- MgRh4 (I4/m), (121) surface, ending in MgRh4 over MgRh4: r2SCAN workfunction 4.62 eV
- W2Ga5 (P4/mbm), (201) surface, ending in Ga over WGa: r2SCAN workfunction 4.41 eV
- (0001) hexagonal LaAl12O19 surface (P6_3mc, hexagonal), outermost layer LaO3, subsurface Al: r2SCAN workfunction 2.45 eV
- (100) orthorhombic PdAu2Al6 surface (Immm, orthorhombic), 8.5 Å film: SG4 workfunction 4.37 eV
- Ho3TlN (Pm-3m), (210) surface: r2SCAN workfunction 3.36 eV
- (10-11) rhombohedral Ti4C surface (R-3m, rhombohedral), 10.3 Å film: HSE06 workfunction 3.08 eV
- 14H-SiC (P3m1), (10-10) surface, ending in Si2C2 (out of Si5C5) over Si4C4 (out of Si5C5) and Si4C4: r2SCAN workfunction 4.84 eV [experimental value: SiC (phase not stated): work function 3.5 eV (effective Richardson value, thermionic emission)]
- Zr5ZnSb3 (P63/mcm), (0001) surface, ending in Zr2Zn over Zr3Sb3: r2SCAN workfunction 3.23 eV
- (011) orthorhombic Th5As4Se surface (Immm, orthorhombic): r2SCAN workfunction 3.24 eV
- (011) orthorhombic Zr2PtSi2 surface (Immm, orthorhombic): r2SCAN workfunction 3.90 eV
- (11-2) monoclinic Y2C2Te surface (C2/m, monoclinic): r²SCAN+rVV10 workfunction 3.00 eV
- (311) L12 VRh3 surface, 6.8 Å film: HSE12s workfunction 4.42 eV
- (101) tetragonal Pt5GaP surface (P4/mmm, tetragonal), outermost layer Pt, subsurface Pt and Pt: r2SCAN workfunction 4.97 eV
- OsBeSi (Ama2), (110) surface: r2SCAN workfunction 4.88 eV
- (201) β-tantalum metal surface (P4_2/mnm, tetragonal): r2SCAN workfunction 3.95 eV [experimental value: Ta (Im-3m): work function 4.25 eV (value recommended in a review of measurements)]
- tetragonal niobium mononitride (NbN) (I4_1md, tetragonal), (001) face, outermost layer Nb, subsurface N: r2SCAN workfunction 5.22 eV [experimental value: NbN (phase not stated): work function 3.92 eV]